Calculated properties

B1WC predicts that hexagonal GeSb<sub>4</sub>Te<sub>7</sub> in P-3m1, trigonal (shear strain of +6.75% between the [11-20] and [1-100] directions) (remark: doubtful) has a calculated smallest direct gap of 0.454 eV.

DD-r2SCANH predicts that M'-YTaO4 in P2/c (+1.2% shear strain between [010] and [001]) has a calculated smallest direct gap of 7.049 eV. In the lab, unstrained YTaO4 (C2/c) shows a band gap of 5.0 eV (transmittance).

HSE06 gives cubic inverse perovskite Sr<sub>3</sub>GeO a calculated smallest direct gap of 0.288 eV.

HSE06 predicts that GaAl5N5As in R3 has a calculated smallest direct gap of 2.821 eV.

WC gives CaMgSi2P4 in I-4 a calculated smallest direct gap of 1.305 eV.

PBEsol0 gives C<sub>8</sub>H<sub>4</sub>Cl<sub>2</sub>N<sub>2</sub> in C2/c, monoclinic (under an applied pressure of 4 GPa) a calculated smallest direct gap of 3.964 eV.

TASK predicts that Ba<sub>3</sub>Ti<sub>2</sub>S<sub>7</sub> in I4/mmm, tetragonal (with the lattice vectors of Ba<sub>3</sub>Hf<sub>2</sub>S<sub>7</sub>) has a calculated smallest direct gap of 0.761 eV.

DD-r2SCANH predicts that La<sub>4</sub>O<sub>4</sub>TeS in Cmmm, orthorhombic has a calculated smallest direct gap of 3.953 eV.

WC predicts that Ca<sub>2</sub>AgBiTe<sub>4</sub> in P2/m, monoclinic has a calculated smallest direct gap of 0.423 eV.

LDA gives ordered CuIn<sub>0.5</sub>Ga<sub>0.5</sub>O<sub>2</sub> in Pnnm, orthorhombic a calculated smallest direct gap of 0.836 eV.

HSEsol predicts that MgAg2SnS4 in I-42m has a calculated smallest direct gap of 1.549 eV.

HSE06 gives In2BP3 in Imm2 a calculated smallest direct gap of 1.327 eV and a hole mass (harmonic mean over directions) of 0.217 m_e.

evGW0@PBEsol gives Ge3Si11 in I-4m2 a calculated smallest direct gap of 0.881 eV.

r2SCAN+D4 gives ordered Sr<sub>0.2</sub>Ca<sub>0.8</sub>O in C2/m, monoclinic ((001) in-plane biaxial strain of +1.6%) a calculated smallest direct gap of 4.360 eV.

r²SCAN gives AlPS<sub>3</sub>Se in P1, triclinic (+1.6% biaxial (001) strain at constant perpendicular cell length) a calculated smallest direct gap of 2.551 eV.

HSE06 gives Mg2KGaS4 in I-42m (on the lattice of Mg2AgGaS4) a calculated smallest direct gap of 4.313 eV.

AM05 predicts that B<sub>3</sub>N<sub>2</sub>P in I-4m2, tetragonal (+1.5% [100] uniaxial strain) has a calculated smallest direct gap of 1.334 eV.

TASK predicts that wolframite-type MgMoO<sub>4</sub> ((001) in-plane biaxial strain of -2.4%) has a calculated smallest direct gap of 3.358 eV. Experimentally, MgMoO4 (C2/m) has an optical gap of 4.97 eV (the energy at which the edge's Urbach tails converge, from 100 to 500 K, by optical absorption, on a single crystal).

rev-vdW-DF2 predicts that a 2D form of ordered Sn<sub>0.5</sub>Ge<sub>0.5</sub>Se<sub>0.5</sub>Te<sub>0.5</sub> in Pm, monoclinic (1L) has a calculated smallest direct gap of 0.718 eV.

HSE06 predicts that Al<sub>5</sub>BN<sub>5</sub>P in Cm, monoclinic (with the lattice vectors of Ga<sub>5</sub>BN<sub>5</sub>P) has a calculated smallest direct gap of 1.471 eV.

HSE06 predicts that ordered MoTe<sub>1.25</sub>S<sub>0.75</sub> in Cm, monoclinic (shear strain of +1.5% between the [001] and [010] directions) has a calculated smallest direct gap of 1.388 eV.

HSE06 gives Ge<sub>5</sub>HfN<sub>8</sub> in R-3m, rhombohedral a calculated smallest direct gap of 2.258 eV.

LC-ωPBE gives Sn2BiNbO6 in R3 (+4.5% uniaxial strain along [11-20]) a calculated smallest direct gap of 7.873 eV.

HSE06@PBE gives PbF<sub>4</sub> in I4/mmm, tetragonal ((001) in-plane biaxial strain of +1%) a calculated smallest direct gap of 4.077 eV.